Computed values

Crystal & Space group & System & Method & Result & experimental value \\
\hline
B2 YMg & - & - & DFT (PBEsol) & bulk modulus 43 GPa & bulk modulus 42 GPa (Voigt average from measured stiffnesses) \\
Rb$_{2}$GeS$_{3}$ & C2/m, No. 12 & - & HSE06 hybrid DFT & theoretical band gap 3.39 eV & - \\
LiYS$_{2}$ & R$\bar{3}$m, No. 166 & - & HSE06 hybrid DFT & theoretical least direct gap 4.01 eV; density 3.28 g/cm³; energy above competing phases -37 meV/atom & - \\
B3 beryllium selenide & - & - & r2SCAN meta-GGA & bulk modulus 80 GPa & bulk modulus 92.2 GPa (zinc blende (B3), powder, 300 K) \\
Li$_{2}$MgH$_{4}$ & Pbam, No. 55 & - & AFQMC on cohesion (against r²SCAN) & correction by AFQMC to the cohesive energy 0.02 eV per atom & - \\
cubic boron nitride & - & +1% biaxial strain in the (111) plane & GLLB-SC & hole mass (harmonic mean over directions) 0.642 m_e & - \\
LiScSe$_{2}$ & P3m1, No. 156 & - & r2SCAN meta-GGA & electronic permittivity 6.17; lowest optical vibration at Γ 110 cm⁻¹; highest vibration at Γ, with the longitudinal shift 432 cm⁻¹; lowest polar vibration 110 cm⁻¹; static birefringence 1.45 & - \\
Ti$_{3}$RuOs$_{2}$ & P$\bar{3}$m1, No. 164 & - & DFT (PBEsol) & density 12.13 g/cm³; mean distance to the nearest neighbour 2.643 Å; lattice constant a 4.320 Å; lattice constant c 5.296 Å; mean distance from Os to its 8 nearest neighbours 2.647 Å; mean distance from Ru to its 8 nearest neighbours 2.646 Å & - \\